Calculated properties

vdW-DF3-opt2 run on strontium orthostannate in P4_2/ncm, no. 138, ε_[001] = +1%, uniaxial finished: calculated E_g (direct) = 2.911 eV [observed: unstrained Sr2SnO4 (Cmce): optical gap = 4.6 eV (roughly, at an unstated temperature, by optical absorption)]
N12-SX run on LiScZr2O6 in R3, no. 146 finished: calculated E_g (direct) = 6.258 eV
DFT-LDA run on Hf2HgI2Br2 in C2/m, no. 12, fixed Ti2HgI2Br2 cell (remark: doubtful: it relaxed to a cell whose proportions differ from the given one's by over 8%) finished: calculated E_g (direct) = 0.412 eV
HSE06 hybrid DFT run on rhombohedral BTO, -0.8% equibiaxial strain in (11-20) finished: calculated E_g (direct) = 4.189 eV [observed: unstrained BaTiO3 (tetragonal, P4mm): smallest direct gap = 3.13 eV (single crystal, 298 K, from k^2 extrapolation, optical absorption edge)]